DFT results

Crystal & Symmetry & System & Method & Remark & Highest zone-center phonon frequency [cm-1] & measured \\
\hline
ZnNiH3 & Pm-3m & - & HSE06 & without LO-TO splitting & 1266 & - \\
1T-PtS$_2$ & - & - & OFR2 & without LO-TO splitting & 336 & PtS2 (P-3m1): highest zone-centre phonon = 343 cm⁻¹ (film, Raman) \\
Al3PAs2 & P3m1 & on the lattice of Al3PSb2 & r2SCAN & without LO-TO splitting & 378 & - \\
LiTaO3 & P-1 & - & r2SCAN & without LO-TO splitting & 797 & - \\
Cs$_2$PdF$_3$Cl & Amm2, orthorhombic & - & PBEsol & without LO-TO splitting & 504 & - \\
Ag$_2$ZnPbTe$_4$ & I$\bar{4}$2m, tetragonal & at a pressure of 2 GPa & r2SCAN & without LO-TO splitting & 193 & - \\
SrHfSe$_3$ & P$\bar{1}$, triclinic & - & HSE06 & without LO-TO splitting & 225 & - \\
CuGaGeS$_4$ & I$\bar{4}$, tetragonal & - & r2SCAN & without LO-TO splitting & 383 & - \\